First-principles data

zinc indium gallium oxide (Zn2InGaO5) (P63/mmc, no. 194) | DFT (r2SCAN) | magnetization M 0.00 μB/atom
Ti2CN (P4/mmm, no. 123), constrained to the Zr2CN lattice | LDA (VWN) | density of states within about 0.2 eV of the Fermi energy 0.432 states/eV per atom | average electron speed at the Fermi level 4.718 10⁵ m/s
ReSeS (F-43m) | DFT (r2SCAN) | volume per atom 19.0 Å^3/atom
potassium manganese iron oxide (KMnFe4O8) (C2/m, no. 12) | r²SCAN+U | volumetric mass density 4.29 g/cm³ | ΔE vs. competing phases 55 meV/atom
Bi2I5Cl (Cm, no. 8) | r²SCAN+rVV10 | Fröhlich αe 2.15 | electron Fröhlich polaron binding energy E_pol 38.0 meV | average LO phonon energy 17 meV | total (electronic + ionic) dielectric constant used for polaron modeling 12.1
AlBN2 (R3m), +0.5% uniaxial strain along [0001] | PBE0@PBE | calculated band gap 5.07 eV
Li2BaGeSe4 (I-42m, no. 121) | hybrid DFT (HSE06) | calculated band gap 2.30 eV [measured: band gap = 2.4 eV (powder)]
Mg3ZnO4 (Pm-3m), -3% biaxial strain in the (001) plane | PET-MAD-S 1.6 (machine-learned potential) | energy difference ΔE with respect to the unstrained lattice 19.01 meV/atom | direction-averaged in-plane stress σip (positive for tension) -11.69 GPa